Calculated properties

Crystal & Space group & System & Functional & Remark & Theoretical minimum direct energy gap [eV] & measured \\
\hline
CuAu-ordered GaAlAs2 & P-4m2 & - & PBE+D3(BJ) & - & 1.021 & - \\
WMo3S6Se2 & Cm & - & HSE06@PBE & - & 1.993 & - \\
dipotassium sulfide & Fm-3m & - & GW (G₀W₀@PBE) & - & 4.395 & - \\
indium aluminum antimonide InAl2Sb3 & P3m1 & (11-20) slab, 4.5 Å film & PBE0@PBE & - & 2.602 & - \\
zirconium titanium sulfide ZrTiS4 & P-4m2 & - & DFT (LDA) & doubtful: the gap is so narrow that the bands may be crossed or inverted & 0.210 & - \\
zirconium tin sulfide ZrSn3S8 & P2/m & - & PBE+D3(BJ) & - & 0.936 & - \\
BGaP2 & P-4m2 & - & mBJ & - & 1.464 & - \\
rock-salt SrSe & Fm-3m & - & DFT (LDA) & - & 2.482 & smallest direct gap 4.47 eV (NaCl type, single crystal, 2 K, direct gap at X point) \\
Sr-Mg-Bi compound SrMg2Bi2 & P-3m1 & - & GW (G₀W₀@LDA) & - & 1.075 & - \\
c-boron nitride & - & +1% biaxial strain in the (001) plane, other dimensions held & GW (G₀W₀@PBE) & - & 10.83 & BN (hexagonal (h-BN), P63/mmc): smallest direct gap 6.45 eV (film, doped, 300 K, photocurrent excitation spectroscopy) \\
magnesium carbodiimide & R-3m & - & optB88-vdW & - & 4.671 & - \\
antifluorite disodium telluride & - & at 6 GPa & GW (G₀W₀@LDA) & - & 4.013 & - \\